Computed values

| crystal | symmetry | case | theory | remark | result | measured |
|---|---|---|---|---|---|---|
| orthorhombic MnB4 | Pnnm | - | r2SCAN | - | G 263 GPa; elastic modulus 602 GPa; ν 0.14; calculated density 4.53 g cm⁻³; bulk modulus B 273 GPa; universal anisotropic index 0.24 | MnB4 (C2/m): density 4.45 g/cm³ (X-ray density); MnB4 (monoclinic, Peierls-distorted, P21/c): bulk modulus 254 GPa (synchrotron powder X-ray diffraction in diamond anvil cell) |
| tetragonal Ga4PtRh3La2 | P-4m2 | - | r2SCAN | - | computed VBM–CBM gap 0.00 eV | - |
| orthorhombic CuMnY2Si4 | Amm2 | - | LDA | - | magnetic moment 0.13 μB/atom | - |
| tetragonal ZnBr2 | I41/acd | - | PBE0 | it relaxed far from the starting structure | computed minimum direct band gap 5.58 eV | - |
| Mg2Ge3O8 | P63mc | neutral O vacancy (next to 3 Ge and 1 Mg), 26-atom cell | r2SCAN | - | average displacement of first-nearest-neighbor atoms away from the defect site -0.034 Å; maximum host-atom displacement 0.303 Å | - |
| rhombohedral AlScY2O6 | R-3 | -1.6% [0001] uniaxial strain | TPSS | - | computed VBM–CBM gap 4.44 eV | - |
| triclinic C36H30I2P2Pd | P-1 | - | r²SCAN+rVV10 | - | density-of-states mass of conduction electrons 5.1 m_0; effective density of states at the conduction band edge at room temperature 2.9e+20 per cm³; energy offset of the second conduction band from the first 0.91 eV; density-of-states mass md* for holes 13 m_0; 300 K effective density of valence-band states NV 1.2e+21 per cm³; energy offset between the first and second valence bands 0.01 eV | - |
| tetragonal InMg2CuSe4 | I-42m | temperature: 300 | derived from AMSET without the carriers' screening of phonons (r²SCAN's bands fitted to HSE06's, with spin-orbit coupling), and from the phonons' Boltzmann equation (r²SCAN+rVV10) | - | n-type zT_max at 600 K with κ_lat extrapolated from 300 K 0.094 | - |